Calculated properties

We ran HISS on Y2CoNiB2N2 (P-4m2) and found that its calculated Eg is 0.00 eV.

We ran HSE06 on HfNb₂O₇ (Pa3̄, no. 205) and found that its calculated Eg is 5.30 eV.

We ran HSE06 on Ba5Cr2O7 (Immm) and found that its calculated Eg is 1.95 eV.

We ran HSE06 with spin-orbit coupling on anatase-type ZrO₂ and found that its calculated Eg is 5.55 eV. In the lab, ZrO2 (phase not stated) shows a band gap of 5.8 eV (indirect).

When WMo₄ (C2/m, no. 12) is calculated with HSE06, the calculated Eg is 0.00 eV.

We ran r2SCAN on La₈PdGe₂ (C2/m, no. 12) and found that its calculated Eg is 0.00 eV.

When Nb₄InC₂P (P6̄m2, no. 187) is calculated with HSE06, the calculated Eg is 0.00 eV.

When orthorhombic LaYO3 (Pnma) is calculated with r2SCAN, the calculated Eg is 4.97 eV.

When AgZn₂InS₄ (I4̄2m, no. 121) is calculated with TM, the calculated Eg is 1.21 eV. As measured, Ag0.5In0.5ZnS2 (alloy) has an optical gap of 1.95 eV (solid solution of ZnS and AgInS2).

When Ag₂PbNiCl₈ (P2/m, no. 10) is calculated with HSE06, the calculated Eg is 0.00 eV.

We ran r²SCAN+rVV10 on C₃H₅N₇O₇ (Pc, no. 7) and found that its calculated Eg is 2.66 eV.

When Mo₂Ga₂C (P6₃/mmc, no. 194) is calculated with PBEsol, the calculated Eg is 0.00 eV. Experiment gives it a band gap of 0 eV (metallic, no gap).

We ran HSE06 on Hg₂GaCl (P2₁/m, no. 11) and found that its calculated Eg is 0.00 eV.

When CuPbH₆ (R3̄m, no. 166) is calculated with TASK, the calculated Eg is 0.00 eV.

We ran HSE06 on HgMnSe2 (P3m1) and found that its calculated Eg is 0.08 eV.

When WMo2S5Te (P3m1) (+1% biaxial strain in the (0001) plane, other dimensions held) is calculated with HISS+SOC, the calculated Eg is 0.00 eV.

We ran HSE06 on a statistically disordered mixed crystal of PbS₀.₁₁₄Te₀.₈₈₆ (Fm3̄m, no. 225) and found that its calculated Eg is 1.09 eV.

When KCaNpBr₆ (P3̄1c, no. 163) is calculated with HSE06, the calculated Eg is 3.85 eV.

When Ba2Ru7O18 (P-1) is calculated with r2SCAN, the calculated Eg is 0.20 eV.

When orthorhombic ZnSb is calculated with HSE06, the calculated Eg is 0.55 eV. As measured, it has a band gap of 0.5 eV (298 K).

We ran r²SCANh on Sb₂Sc₂Se₃Te₃ (R3m, no. 160) (under biaxial strain of -1.5% in the (0001) plane) and found that its calculated Eg is 0.86 eV.

We ran HSE06+D3 on yellow TlI and found that its calculated Eg is 2.55 eV. When it is measured, the band gap is 2.79 eV.

We ran PBEsol on LiCd₂GaS₄ (I4̄2m, no. 121) and found that its calculated Eg is 1.96 eV.

We ran DD-RSH-CAM on K₂MgSnSe₄ (I4̄, no. 82) and found that its calculated Eg is 3.56 eV.

We ran evGW@r²SCAN on BaMnWO₆ (P312, no. 149) (uniaxial [112̄0] strain of -2%) and found that its calculated Eg is 4.63 eV.

When RbInS2 (C2/c) (on the r2SCAN+rVV10 structure) is calculated with mBJ, the calculated Eg is 3.51 eV.

We ran HSE06 on Si₄Ge₃Sn (Amm2, no. 38) (at a pressure of 4 GPa) and found that its calculated Eg is 0.49 eV.

We ran r2SCAN on Mg₃Ga₁₂Al (P4/mmm, no. 123) and found that its calculated Eg is 0.00 eV.

We ran HSE06 on C₁₀H₂₂N₄O₈ (P1, no. 1) and found that its calculated Eg is 4.14 eV.

We ran HSE06 on KFeCl3 (Pnma) and found that its calculated Eg is 3.90 eV.

We ran HSE12s on V5Pb (Cmmm) and found that its calculated Eg is 0.00 eV.

When jeppeite (K₂Ti₆O₁₃) (C2/m, no. 12) (r2SCAN-optimized structure) is calculated with GLLB-SC, the calculated Eg is 5.08 eV. In the lab, it shows a band gap of 3.5 eV (powder).